Calculated properties

YRh6Ge3Si [#187] by DFT (r2SCAN) -> occupation n_4p per Ge atom 2.7, band center ε_4p − EF of occupied Ge states -4.02 eV, occupation n_3p per Si atom 2.6, band center ε_3p − EF of occupied Si states -4.65 eV
MgGeP2O8 [#12], +2% uniaxial strain along [001] by r2SCAN-L -> strain energy Es 1.149 meV atom⁻¹, uniaxial stress σ (positive in tension) 2.227 GPa
RbCdScS3 [#11] by r2SCAN+rVV10 -> E_f -1.54 eV per atom
CoNi6Sn [P-6m2] by DFT (r2SCAN) -> g(EF) 1.08 per eV per atom
rhombohedral KNbO3 [R3m] by DFT (r2SCAN) (remark: signs depend on the cell's orientation) -> ionic part of the EO coefficient r33 -27.1 pm/V, ionic part of the EO coefficient r51 -25.0 pm/V, ionic part of the EO coefficient r13 -14.8 pm/V, ionic part of the EO coefficient r22 10.3 pm/V
RbCuZrSe2S [#63] by DFT (r2SCAN) -> Cu quadrupolar coupling constant CQ (absolute value) 10.9 MHz, highest Cu NQR frequency 5.88 MHz, EFG tensor eigenvalue Vzz for Zr -1.57 ×10²¹ V/m², electric field gradient asymmetry η at the zirconium nucleus 0.76, Zr quadrupolar coupling constant CQ (absolute value) 6.70 MHz, highest Zr NQR frequency 1.84 MHz
Ca4Al2Si2O11 [#5], oxygen vacancy (VO), site 4c at 0.22 0.23 0.99 by r2SCAN with HSE06 band edges (remark: further charges may be stable) -> luminescence band width at room temperature for capture of a hole by the defect with charge +1 0.83 eV
SrLa5Zn6 [#65] by DFT (r2SCAN) -> net spin moment 0.07 μB/atom
I4/mcm W5Si3(110) on I-43d Th3Sb4(110) by r2SCAN+rVV10 with HSE06 band edges (remark: this method failed a lab check: a barrier's change between two metals on one substrate) -> Ec − EF at the interface -0.09 eV, EF − Ev at the interface 0.22 eV
fergusonite yttrium orthoniobate, rhenium substituting for yttrium (ReY), 1 in 8 by DFT (r2SCAN) -> computed maximum gap around the Fermi energy 2.044 eV, computed gap between the highest occupied and lowest unoccupied levels 0.356 eV [experimental value: undoped YNbO4 (monoclinic fergusonite, C2/c): band gap 4.55 eV (powder, UV-vis diffuse reflectance)]
Ba3Bi2Te2S4 [#166] by HSE06 + spin-orbit coupling -> ratio of electrical conductivity to relaxation time at room temperature without doping 0.0024 ×10¹⁸ per Ω m s, ratio of electrical conductivity to relaxation time at 600 K without doping 0.12 ×10¹⁸ per Ω m s, ratio of electrical conductivity to relaxation time at 900 K without doping 0.51 ×10¹⁸ per Ω m s
LaMo(PO4)2 [#164] by r2SCAN+U -> electron mass m* in the basal (ab) plane 20 m_e, electron effective mass me* along the c direction 44 m_e
CdZn3Se4 [#6], on the lattice of MgZn3Se4 by DFT (r2SCAN) -> static dielectric constant 9.2
La6Co2Pd [P-31m], (11-20) surface, 7.0 Å film by DFT (PBEsol) -> electronic density of states near the Fermi level (within about 0.2 eV) 1.405 states/eV per atom
Hf4InC2Se [#187] by DFT (r2SCAN) -> occupation n_5d per Hf atom 2.9, band center ε_5d − EF of occupied Hf states -3.37 eV, occupation n_5s per In atom 1.2, band center ε_5s − EF of occupied In states -5.47 eV, occupation n_5p per In atom 2.2, band center ε_5p − EF of occupied In states -2.54 eV
pyrochlore lanthanum dititanate [#227] by DFT (r2SCAN) -> Bader partial charge averaged over La sites 2.15 e, Bader partial charge averaged over Ti sites 2.37 e, Bader partial charge averaged over O sites -1.29 e
CdSiN2 [#122], -2.4% biaxial strain in the (001) plane by DFT (LDA) -> lowest zone-center optical phonon frequency (negative if imaginary) 128.4 cm^-1, mean clamped-ion dielectric constant 5.653, mean long-wavelength refractive index 2.378, optical birefringence (extraordinary minus ordinary) -0.068
Ca3(SeO4)(TeO3)2 [#4] by DFT (r2SCAN) -> NN Se–O separation 1.64 Å, NN Te–O separation 1.86 Å, NN Ca–O separation 2.23 Å
Ti3Ni4Ge2Si2 [Immm] by DFT (r2SCAN) -> EFG tensor eigenvalue Vzz for Ni 1.40 ×10²¹ V/m², electric field gradient asymmetry η at the nickel nucleus 0.23, Ni quadrupolar coupling constant CQ (absolute value) 5.47 MHz, highest Ni NQR frequency 2.76 MHz, EFG tensor eigenvalue Vzz for Ge 7.76 ×10²¹ V/m², electric field gradient asymmetry η at the germanium nucleus 0.60
Ni2ZnGa2 [P-3m1] by DFT (r2SCAN) -> bandwidth of hyperbolic dispersion 0.00 eV, avg. Im ε_inter for λ from 800 to 2500 nm 18
SrMgGa2Al [I-4m2] by DFT (r2SCAN) -> modulus of rigidity (G) 45.8 GPa, Young's modulus E 107 GPa, Poisson's coefficient ν 0.17, density 4.16 g cm⁻³, hydrostatic bulk modulus 54.1 GPa, universal anisotropy index (5G_V/GR + KV/KR − 6) 0.08
a-Ag0.14Te0.86 by r2SCAN+rVV10 (remark: a learned potential made the glass; this method failed its lab check; its conductivities tend to be low) -> Allen–Feldman κ at 600 K 0.172 W/mK
Ba2AgN [#63] by r2SCAN+rVV10 -> imaginary part of the interband dielectric function at 3 eV 5.6, imaginary part of the interband dielectric function at 5 eV 3.2
C16H8Br6IS12 [P-1] by r2SCAN+rVV10 -> imaginary part of the interband dielectric function at 0.5 eV 0.73, imaginary part of the interband dielectric function at 0.75 eV 1.8, imaginary part of the interband dielectric function at 1 eV 1.0, imaginary part of the interband dielectric function at 1.25 eV 2.5, imaginary part of the interband dielectric function at 1.5 eV 0.19, imaginary part of the interband dielectric function at 2 eV 0.18